Computed values

| Crystal | Space group | System | Functional | Remark | Result | experiment |
|---|---|---|---|---|---|---|
| lithium iodide (LiI) | P6₃mc, #186 | - | DFT (r2SCAN) | - | ordinary refractive index 1.749; n (E ∥ c) 1.757 | LiI (Fm-3m): refractive index = 1.955 (at 589.3 nm); LiI (NaCl type, Fm-3m): refractive index = 1.955 (at 589 nm, 291 K) |
| AgBi₂Se₃Cl | P2₁/m, #11 | Se self-interstitial (Seᵢ) | r²SCAN+rVV10 with HSE06 band edges | further charges may be stable | ZPL position for hole capture by a center of charge +1 0.69 eV; dFC (hole capture, initial charge state +1) 0.38 eV | - |
| RbMgTiBr₆ | C2/c, #15 | - | r²SCAN+U+rVV10 | - | electron effective mass mn* (density of states) 8.4 m_e; effective density of states in the conduction band at 300 K 6.1e+20 cm^-3; energy offset of the next same-spin conduction band 0.00 eV; exchange splitting between the conduction band minima of the two spin channels 0.67 eV; valence-band hole effective mass 7.0 m_e; density of states effective mass of holes 5.9 m_e | - |
| Ag₂As₃ | C2/m, #12 | electrons as charge carriers | HSE06 + SOC | - | maximum power factor per unit relaxation time (PF/τ) for Seebeck magnitudes ≥ 100 μV/K at 300 K 11 ×10¹⁰ W/(m K² s) | - |
| Sr₂Zr₇O₁₆ | R3̄, #148 | free holes | r²SCAN + SOC | - | Seebeck coefficient (1e+18 cm⁻³ doping, 900 K) 775 μV/K; Seebeck coefficient (1e+19 cm⁻³ doping, 900 K) 577 μV/K; Seebeck coefficient (1e+20 cm⁻³ doping, 900 K) 379 μV/K; Seebeck coefficient (1e+21 cm⁻³ doping, 900 K) 189 μV/K | - |
| 1L tin selenide contacted by antimony(0001) | - | - | r²SCAN+rVV10 with HSE06 band edges | this method failed a lab check: a barrier's change between two contacts, against spectra | n-type Schottky barrier height 0.823 eV; p-type Schottky barrier height 0.722 eV | - |
| Tl4HgCl4 | I4/m | - | r²SCAN+rVV10 | - | effective mass of conduction electrons within the a–b plane 1.3 m_e; electron effective mass along c 0.47 m_e | - |
| LuNb₀.₃₅Ta₀.₆₅O₄ | C2/c, #15 | disordered solid solution | hybrid DFT (HSE06) | - | Ec(k ≈ (0.01, 0.2, 0.35)) − E_VBM 5.42 eV; band gap to the lowest conduction band at (0, 1, 0) on the Brillouin zone boundary 5.47 eV; Ec(k ≈ (0.2, 1, −0.14)) − E_VBM 5.50 eV; Ec(k ≈ (0.59, 0, −0.61)) − E_VBM 5.53 eV | - |
| 21R-carborundum | R3m, #160 | Al dopant on a C site (Al_C), Wyckoff site 3a, x = 0, y = 0, z = 0.27 | r²SCAN with HSE06 band edges | further charges may be stable | spectral width of the emission at T = 300 K (h⁺ capture, initial q = -1) 0.41 eV | - |
| Sc₆Pt₂S | P2₁/c, #14 | - | DFT (r2SCAN) | - | DOS(EF) (with SOC) 0.84 per eV per atom; cohesive energy with SOC 5.23 eV per atom | - |
| HfTiN₂ | I4₁/amd, #141 | - | PBEsol + SOC | - | (1/ρ)(dρ/dT) at 300 K 0.41 % per K; resistivity ρ at T = 77 K 2.3 μΩ cm; 8 nm wire resistivity at 300 K along the best of three axes 24 μΩ cm; current-weighted carrier mean free path ℓ (300 K) 3.5 nm; transport relaxation time τtr (Drude model, 300 K) 4.3 fs; κel at 300 K from the Wiedemann–Franz relation 35 W/mK | - |
| Nb₄Co₅Sb₅ | I4̄, #82 | - | DFT (r2SCAN) | - | bulk-to-shear modulus ratio 1.83; P-wave velocity VP 5.62 km/s; transverse elastic wave velocity vt 3.16 km/s; average sound velocity 3.52 km/s; Debye temp. 398 K; κL,min 0.96 W/mK | Nb0.8CoSb (alloy, F-43m): mean speed of sound = 3.312 km/s (98% dense, 295 K, normal and shear ultrasonic measurements), Debye temperature = 385 K (98% dense, from elastic constants, tabulated with the ultrasonic sound velocity) |
| MgHgSn₂As₄ | I4̄, #82 | Mg antisite on the Sn site (Mg_Sn), 2d (0, 0.5, 0.75), growth limit minimizing the defect's ΔHf | r²SCAN+rVV10 with HSE06 band edges | further charges may be stable | formation energy (charge 0, Fermi level at VBM) 1.87 eV; formation energy (charge -2, Fermi level at VBM) 2.25 eV | - |
| gallium nitride covered by a-Nd₀.₈Sc₀.₂O₁.₅ | - | - | r²SCAN with hybrid band edges | a learned potential made the glass; 4f levels left out | VBO (semiconductor − the insulator) 0.158 eV | - |
| CuAlTeS | Cc, #9 | Te monovacancy (V_Te) | r²SCAN with HSE06 band edges | - | number of unpaired electrons per defect of charge +2 0.00; number of unpaired electrons per defect of charge 0 0.00; number of unpaired electrons per defect of charge -1 1; number of unpaired electrons per defect of charge -2 0.00 | - |
| Hg₂Li₂SrP₂ | R3̄m, #166 | - | hybrid DFT (HSE06) | - | density of electronic states g(E) within roughly 0.2 eV on either side of the Fermi level 0.467 states/eV per atom | - |
| Ni₃VSe₃S | R3m, #160 | - | DFT (r2SCAN) | - | magnitude of CQ(V) 0.894 MHz; highest ν_NQR(V) 0.192 MHz; principal EFG component Vzz at the Se site -10.1 ×10²¹ V/m²; EFG asymmetry parameter η at the Se site 0.02; principal EFG component Vzz at the S site -5.17 ×10²¹ V/m²; EFG asymmetry parameter η at the S site 0.00 | - |
| beta-bismuth tetratitanate | - | -1% strain applied along the [010] axis | HSE12 | - | calculated band gap 4.04 eV | unstrained Bi2Ti4O11 (monoclinic, C2/c): optical gap = 3.24 eV (powder, UV-Vis diffuse reflectance) |
| potassium metaplumbate (K₂PbO₃) | Pnma, #62 | - | DFT (r2SCAN) | - | hull distance 27 meV/atom; cohesive energy per atom 3.55 eV per atom; theoretical density 5.00 g cm⁻³; formation enthalpy with spin-orbit coupling -1.340 eV per atom | - |
| Hf₄Ru₅Li | P4/mmm, #123 | - | DFT (r2SCAN) | - | calculated band gap 0.00 eV | - |
| Sc₂SnC MAX phase | - | - | DFT (r2SCAN) | - | formation energy -0.79 eV per atom | - |
| TaCoNi₂ | I4/mmm, #139 | - | DFT (r2SCAN) | - | total magnetic moment per atom 0.00 μ_B/atom | - |
| Ca₂HfS₄ | Pbam, #55 | - | DFT (r2SCAN) | - | principal EFG component Vzz at the Ca site 2.22 ×10²¹ V/m²; EFG asymmetry parameter η at the Ca site 0.74; magnitude of CQ(Ca) 2.19 MHz; highest ν_NQR(Ca) 0.443 MHz; principal EFG component Vzz at the Hf site -16.1 ×10²¹ V/m²; EFG asymmetry parameter η at the Hf site 0.36 | - |
| Rh4PdPt4 | I4/mmm | - | DFT (r2SCAN) | - | volume scaling exponent of the magnetic moment 5.72; inverse volume compressibility 227 GPa | - |